First-principles data

HSE06 hybrid DFT run on K2PbCrCl6 [P-1, no. 2] finished: theoretical minimum direct band gap = 2.79 eV, theoretical SOC-corrected band gap = 2.71 eV
HSE06 hybrid DFT run on SiOS [P2_12_12_1, no. 19] (remark: with a line 81% as strong at 56 cm⁻¹) finished: position of the strongest Raman peak (HSE06) = 367 cm^-1
rev-vdW-DF2 run on GeSbSe [C2/m, no. 12] finished: net magnetic moment μ = 0.00 μ_B/atom
HSE06 hybrid DFT run on KAlTi2N4 [R-3m, no. 166] finished: theoretical minimum direct band gap = 3.13 eV
r2SCAN meta-GGA run on LiCu3AlSbO6 [P312], (10-10) surface (remark: may be polar) finished: surface energy per unit area = 1.08 J/m^2
r2SCAN meta-GGA run on Au5In4 [C2/m] finished: real part of the relative permittivity at 633 nm = -20, dielectric loss factor ε″ at 633 nm wavelength = 19
MACE-MPA-0 (machine-learned potential) run on Ta3TiW2C3 [P3m1, no. 156] (remark: without LO-TO splitting) finished: highest-frequency Γ mode without LO–TO splitting = 574 cm^-1
r2SCAN+rVV10 shifted to the HSE06 gap run on NaSn2SbBr8 [P2/m, no. 10] finished: refractive index along the b axis at 589 nm = 2.48, index of refraction at 33° to the a-axis for a wavelength of 589 nm = 2.69, n(589 nm) at 31° from c = 2.72
r2SCAN+rVV10 run on CsSrYCl6 [P312] finished: V/N = 36.6 Å³/atom
r2SCAN+rVV10 run on C7H7NO3 [P-1, no. 2] finished: E_f = -0.19 eV/atom
r2SCAN with spin–orbit coupling run on RbF2 [I4/mmm, no. 139] finished: m_orb(F) for M ∥ [014] = 0.000 Bohr magnetons, mL(F) with spins along the a direction = 0.004 Bohr magnetons
r2SCAN meta-GGA run on V15Al [Pm-3m, no. 221] (remark: metallic, and in good metals electrons carry most of the heat) finished: B/G ratio = 2.98, longitudinal sound velocity = 6.09 km s⁻¹, transverse acoustic velocity = 2.93 km s⁻¹, Debye-averaged speed of sound = 3.30 km s⁻¹, Debye temperature = 412 K, minimum lattice thermal conductivity κ_min = 1.2 W/(m K)
r2SCAN meta-GGA run on Sr2Pd4ZnSb3 [P-4m2, no. 115] finished: real part of the relative permittivity at 633 nm = -5.1, dielectric loss factor ε″ at 633 nm wavelength = 11
r2SCAN shifted to the HSE06 gap run on Na3UNp2N6 [C2/m, no. 12] finished: theoretical absorption threshold measured from the band-gap energy = 0.31 eV, optical absorption edge at 10 μm⁻¹ (direct transitions only) = 0.97 eV, direct absorption coefficient at 589 nm = 12 per μm, η_max of an ideal 0.5 μm thick solar cell (direct transitions only) = 11.5 %
r2SCAN+rVV10 run on KAuBr4 [P2_1/c, no. 14] finished: elastic constant C11 = 20.3 GPa, elastic constant C12 = 13.1 GPa, elastic constant C13 = 9.0 GPa, elastic constant C22 = 25.6 GPa, elastic constant C23 = 9.8 GPa, elastic constant C33 = 33.0 GPa
r2SCAN meta-GGA run on rock-salt BaSe [Fm-3m] finished: V/N = 36.7 Å³/atom; vs experiment: volume 35.94 Å³/atom (diffraction)
r2SCAN meta-GGA run on Nb1.5Ta1.5B4 [Immm, no. 71], statistically disordered mixed crystal finished: mixing enthalpy = -2.3 meV per atom, alloy interaction parameter = -0.021 eV per shared site, ρ = 10.38 g/cm³, excess volume relative to Vegard's law = 0.0 %
r2SCAN meta-GGA run on Y4RuIr3 [I4/mmm] finished: R(450 nm) = 33 %, R(550 nm) = 47 %, R(633 nm) = 61 %, R(650 nm) = 63 %
r2SCAN meta-GGA run on Ba2NF [I4_1/amd, no. 141] finished: electron DOS effective mass = 0.53 m₀, electron effective density of states (Nc) at 300 K = 9.5e+18 per cm³, energy separation to the next conduction band = 0.75 eV, mh* = 0.77 m₀, density of states effective mass of holes = 2.4 m₀, 300 K effective density of valence-band states NV = 9.3e+19 per cm³
r2SCAN meta-GGA run on MnV3Se6 [R3, no. 146] finished: Fermi-level density of states = 0.17 per eV per atom
r2SCAN with spin–orbit coupling run on trisodium borate [P2_1/c, no. 14], hole transport (remark: The holes are so heavy that they may hop rather than move in bands, which the calculation assumes) finished: maximum power factor per unit relaxation time (PF/τ) at 300 K = 6.8 ×10¹⁰ W/(m K² s), maximum power factor per unit relaxation time (PF/τ) at 600 K = 7.7 ×10¹⁰ W/(m K² s), maximum power factor per unit relaxation time (PF/τ) at 900 K = 6.7 ×10¹⁰ W/(m K² s)
optB88-vdW run on Zr2TaVGe2 [Immm, no. 71] finished: density of states N(E) averaged over approximately EF ± 0.2 eV = 0.545 states/eV per atom
optB88-vdW run on Sr2CuSi [R3m, no. 160], neutral V_Sr defect (site 2 of 2), 28-atom supercell finished: density of states N(E) averaged over approximately EF ± 0.4 eV = 0.621 states/eV per atom
r2SCAN with independent particles and HSE06's gap, at long wavelengths run on Ag2HgO2 [P4_32_12, no. 96], gap: HSE06, wavelength: 1550, thickness: 500 finished: n(0) (IPA) = 2.56, long-wavelength birefringence in the independent-particle approximation = 0.181